Crystal	Symmetry	System	Theory	Remark	Result	experimental value
Br3 Sm1	Cmcm	-	r²SCAN+rVV10	-	electrons per atom (filled shells, Sm 5d) 1.7; electrons per atom (filled shells, Br 4p) 5.3; band centre from the valence band top (filled shells, Br 4p) -1.91 eV	-
Ir3 Mg2 V1	Cmmm	-	r2SCAN meta-GGA	-	mean Bader charge (Mg) 1.62 e; mean Bader charge (V) 1.40 e; mean Bader charge (Ir) -1.54 e	-
Na3 Sm2 Tb1 Te6	C2/m	-	r²SCAN+rVV10	-	electron density of states mass 1.2 m_e; effective density of conduction states at 300 K 3.3e+19 per cm³; distance to the next conduction band 0.30 eV; hole mass 0.54 m_e; hole density of states mass 1.1 m_e; effective density of valence states at 300 K 2.8e+19 per cm³	-
F6 Ti1 Tl2	P$\bar{3}$m1	free carriers (electrons)	r²SCAN with spin–orbit coupling	The electrons are so heavy that they may hop rather than move in bands, which the calculation assumes	highest power factor over relaxation time (300 K) 10 ×10¹⁰ W/(m K² s); highest power factor over relaxation time (600 K) 7.4 ×10¹⁰ W/(m K² s); highest power factor over relaxation time (900 K) 5.3 ×10¹⁰ W/(m K² s)	-
Cl1 O1 Sc1	Pmmn	calculated at 600 K	r²SCAN+rVV10	-	median free path (heat carriers) 4.7 nm; median speed (heat carriers) 3.4 km/s; median lifetime (heat carriers) 1.5 ps	-
La3NiInS7	P63	-	r2SCAN meta-GGA	-	magnetic moment 0.0 μB/atom	-
Ni1 Se4 W1	P2/c	-	GGA-PBEsol	-	volume 18 Å³/atom	-
Ga1 Ir6 Ti5	Immm	-	r2SCAN meta-GGA	-	mean Bader charge (Ti) 1.54 e; mean Bader charge (Ir) -1.39 e; mean Bader charge (Ga) 0.63 e	-
In5 Ir4 Pt1	P4/mmm	-	r2SCAN meta-GGA	-	nearest neighbours (Ir–In) 2.79 Å; nearest neighbours (Pt–In) 2.88 Å	-
RbNa5Be8O11	P-1	-	HSE06 hybrid DFT	-	theoretical band gap with spin-orbit coupling 5.54 eV	-
Cs3KCd2Cl8	P-3m1	-	r²SCAN+rVV10	-	mean Bader charge (Cs) 0.89 e; mean Bader charge (K) 0.84 e; mean Bader charge (Cd) 1.16 e; mean Bader charge (Cl) -0.73 e	-
Ba2Y2O5	C2/m	-	HSE06+BSE	-	binding energy of the lowest direct exciton 0.602 eV; refractive index at 589 nm with excitons 2.031	-
Au1 Mn1 O6 Pa1	P4$_2$nm	-	HSE06 hybrid DFT	-	theoretical band gap 1.1 eV	-
Ag8 Ti5 V1	Cmmm	-	SevenNet-0 (machine-learned potential)	not the ground state	volume 17 Å³/atom	-
LaAu2Al3	C2/m	-	r2SCAN meta-GGA	-	mean Bader basin volume (La) 22.1 Å³; mean Bader basin volume (Au) 32.9 Å³; mean Bader basin volume (Al) 10.7 Å³	-
beta-OsP$_4$	P$\bar{1}$	-	r²SCAN shifted to the HSE06 gap	-	theoretical onset above band gap 0.30 eV; onset of direct absorption at 10 per μm 2.56 eV; direct absorption at 589 nm 0.00 per μm; efficiency of an ideal solar cell 0.5 μm thick by direct absorption 14.3 %	-
Ca2 Cu1 Fe1 O3 Se1	P4/nmm	-	r2SCAN meta-GGA	-	elastic constant C13 57.82 GPa; elastic constant C33 143.2 GPa; elastic constant C44 47.41 GPa; largest spin moment on one atom 3.777 μB; Poisson's ratio (Hill average) 0.272; longitudinal speed of sound in a polycrystal 5.896 km/s	Ca2 Cu1 Fe1 O3 Se1 (P-42m): ordered moment 4.02 μB (for Fe, 8 K, neutron powder diffraction)
perovskite Sc$_3$AlN	-	-	r2SCAN meta-GGA	-	field gradient Vzz (Sc) -7.44 ×10²¹ V/m²; field gradient's asymmetry (Sc) 0.00; quadrupole coupling size (Sc) 39.6 MHz; highest NQR line (Sc) 8.48 MHz; field gradient Vzz (Al) 0.00 ×10²¹ V/m²; field gradient Vzz (N) 0.00 ×10²¹ V/m²	-
SrCa2	P-3m1	-	r2SCAN meta-GGA	-	quadrupole coupling size (Ca) 0.233 MHz; highest NQR line (Ca) 0.050 MHz	-
imiterite (Ag$_2$HgS$_2$)	P2$_1$/c	(10$\bar{1}$) slab	r2SCAN meta-GGA	-	surface energy 0.3 J/m2	-
Co1 Hf2 Ni1	Amm2	-	r2SCAN meta-GGA	-	log moment slope with log volume 4.06; hydrostatic bulk modulus 155 GPa	-
Cr1 Ni5 Zn4	P4/mmm	-	r2SCAN meta-GGA	-	bulk modulus 168 GPa	-
Be1 Li1 N1	P2$_1$/c	-	r2SCAN meta-GGA	-	hole mass (at 15° from c) 1.1 m_e; hole mass (at 15° from the normal to the bc plane) 4.6 m_e; hole mass (along b) 4.6 m_e	-
F1 Nd1 S1	P4/nmm	neodymium vacancy, growth conditions giving the lowest defect formation energy	r²SCAN with HSE06 band edges	further charges may be stable	formation energy with Fermi level in mid gap 2.87 eV	-